First-principles data

formula  space group  case  theory  remark  calculated band gap [eV]  experimental value
RbPb2Br5  I4/mcm  -  BEEF-vdW  -  3.07  optical gap = 3.47 eV (polarized optical absorption edge)
LaNiRuSi2  #119  -  DFT (r2SCAN)  -  0.00  -
antiperovskite Sc3InN  #221  uniaxial strain ε = -3% along [111]  WC  -  0.00  -
La2PBr2  #12  -  DFT (LDA)  -  0.00  -
Y3As2P  #70  -  hybrid DFT (HSE06)  -  0.00  -
La5AuGe2  I4/mcm  -  DFT (r2SCAN)  -  0.00  -
brannerite-type thorium titanate  -  -  hybrid DFT (HSE06)  -  4.68  -
YCuTe2  #62  -  hybrid DFT (HSE06)  -  1.17  YCuTe2 (low-temperature trigonal, P-3m1): band gap = 0.6 eV (ceramic)
Cs2Ho2PaS6  #12  -  hybrid DFT (HSE06)  4f levels left out  1.95  -
Mg4PdAu3Al2  #5  -  WC  -  0.00  -
Cs4CaMn3Cl12  #229  -  hybrid DFT (HSE06)  -  5.52  -
Sr8Ag2Zn  #12  -  DFT (r2SCAN)  -  0.00  -